Formula, Symmetry, Case, Method, Remark, Result, observed
half-Heusler ZrNiGe, F-43m, -, r2SCAN, -, 11 component of the elastic stiffness tensor in Voigt notation 269 GPa; 12 component of the elastic stiffness tensor in Voigt notation 90.0 GPa; 44 component of the elastic stiffness tensor in Voigt notation 87.4 GPa, -
rock-salt HoTe, "Fm-3m, No. 225", -, r2SCAN+rVV10, "metallic, and in good metals electrons carry most of the heat", bulk/shear modulus ratio 2.81; longitudinal wave speed cL 3.54 km/s; transverse speed of sound 1.74 km/s; average acoustic velocity 1.95 km/s; Debye temperature 191 K; κ_min 0.42 W m⁻¹ K⁻¹, -
triclinic C4H6Cl2N2OV, "P-1, No. 2", -, r2SCAN+rVV10, -, 45 component of the elastic stiffness tensor in Voigt notation 8.0 GPa; 46 component of the elastic stiffness tensor in Voigt notation -3.5 GPa; 56 component of the elastic stiffness tensor in Voigt notation -2.1 GPa, -
monoclinic Ag3Ru4Te8SeCl, "Pm, No. 6", -, r2SCAN, -, theoretical Eg 0.00 eV, -
1T-TiS2, P-3m1, -, r2SCAN+rVV10, -, average linear CTE at 100 K 14.9 10⁻⁶/K; average linear CTE at 200 K 19.4 10⁻⁶/K; average linear CTE at 300 K 21.0 10⁻⁶/K; average linear CTE at 400 K 21.0 10⁻⁶/K; average linear CTE at 500 K 21.0 10⁻⁶/K, "linear thermal expansion coefficient 9.6 10⁻⁶/K (C6, along a, 298 K, Ti1+xS2, x near 0)"
triclinic Zn5S2Se2Te, "P-1, No. 2", -, PBEsol, -, heat of formation -0.41 eV atom⁻¹, -
rhombohedral Pd3Te8, "R-3, No. 148", -, r2SCAN+rVV10, -, bulk modulus B0 71 GPa, -
triclinic Ag2InGaTeSe3, "P1, No. 1", -, PBEsol, -, V/N 27.1 Å3/atom, -
NaAsS2, P21/c, -, r2SCAN0, -, theoretical minimum vertical gap between the valence and conduction bands 2.89 eV, band gap 2.23 eV
tetragonal VCr8, "I4/mmm, No. 139", -, r2SCAN, -, logarithmic derivative of the magnetic moment with respect to volume 1.69; bulk modulus B 117 GPa, -
monoclinic Nb2IrS6, "C2/m, No. 12", -, r2SCAN+rVV10, -, wavelength of the dip in R(λ) 670 nm; reflectance at the dip minimum 30 %, -
rhombohedral Sn4P3, "R-3m, No. 166", -, r2SCAN, -, upper limit of the phonon spectrum 255 cm^-1; mean phonon frequency 146 cm^-1; ΘD from the first moment of the phonon DOS 280 K; largest phonon DOS gap 16 cm^-1; zero-point energy 27.2 meV per atom; cv at 298 K 0.293 kJ/(kg K), -
Cu/ZnSe (110) Schottky junction, -, -, r2SCAN with HSE06 band edges, this method failed a lab check: a barrier's change between two contacts on one III–V crystal; this method failed a lab check: a barrier's change between two nitrides or other such compounds on Si or Ge, Schottky barrier height for electrons 0.959 eV; Schottky barrier height for holes 1.33 eV, Cu on ZnSe: Schottky barrier for electrons 1.1 eV
tetragonal Sc4IrZn3, "P4/mmm, No. 123", "point defect Sc_Zn^{0} (site 1 of 3), 32-atom host supercell", PBEsol, -, N(E) within ~0.4 eV of EF 0.858 states/eV per atom, -
monoclinic HfO2, "P21/c, No. 14", nearest-neighbor Nb_Hf–C_O pair, r2SCAN, C_O–Nb_Hf(+7) may not be converged, metastable (6+/7+) CTL above the VBM 1.73 eV, -
perovskite EuTiO3, "Pm-3m, No. 221", -, r2SCAN, -, spectral reflectance R(λ) at 450 nm 15 %; spectral reflectance R(λ) at 550 nm 10 %; spectral reflectance R(λ) at 633 nm 11 %; spectral reflectance R(λ) at 650 nm 11 %, -